Computed values

PBEsol gives cubic zinc selenide (+2% uniaxial strain parallel to [111]) a bulk modulus of 63 GPa. In experiments on unstrained ZnSe (F-43m), the bulk modulus is 64.9 GPa (polycrystal, ultrasonic pulse-echo overlap).